DFT results

Mg6PtCu5 in Cmmm; r2SCAN meta-GGA; volume 15.2 Å3/atom
Sr2Pd6As5 in I4/mmm; r2SCAN meta-GGA; volume 19.1 Å3/atom
Au₂AgSn₄ in R-3m; HSE03+SOC; volume 24.0 Å3/atom
NaCl-type BaO, +0.5% biaxial strain in the (110) plane; HSE06 hybrid DFT; volume 21.3 Å3/atom
ScAlN2 in Cmmm; HISS; volume 12.7 Å3/atom
MnTiS₄ in C2/m; r²SCAN+rVV10; volume 18.7 Å3/atom
Y₃Ni₄In₇ in C2/m; r2SCAN meta-GGA; volume 20.1 Å3/atom
ScMoO₄Br in C2/m; r2SCAN meta-GGA; volume 19.8 Å3/atom
CsLiCu₂Cl₄ in I222; r²SCAN+rVV10; volume 26.6 Å3/atom
malayaite (CaSnSiO₅); r²SCAN+D3; volume 12.1 Å3/atom [experimental value: volume = 12.17 Å³/atom (diffraction)]
Na₂Si₆O₁₃ in Aea2; r2SCAN meta-GGA; volume 14.2 Å3/atom
Ta₂NbC₃ in Cmcm; DFT (PBEsol); volume 11.0 Å3/atom